First-principles data

At the r2SCAN+rVV10 level, C6H8BaO10S2 (P-1) shows a mh* along a of 5.4 m_e and a m*h,∥c of 19 m_e. According to r²SCAN, NiIr2InB (P4/mmm) has a G of 81.2 GPa, a Young's modulus of 218 GPa, a Poisson's ratio of 0.34, a density ρ of 14.1 g/cm3, a hydrostatic bulk modulus of 227 GPa and a universal elastic anisotropy index of 1.6. When Ba6BiB3S12 (P21/c) is measured, the volume is 25.68 Å³/atom (293 K, diffraction). At the r2SCANh level, Ba6BiB3S12 (P2_1/c) shows a volume of 26.0 Å3/atom. At the HSE level, RbNdS2 (R-3m) shows an ε∞ of 4.38, an index of refraction (n) of 2.09, a birefringence magnitude of 0.222, a reflectance R (hν < Eg) of 0.125 and an electronic dipole polarizability of 14.7 Å³ per formula unit.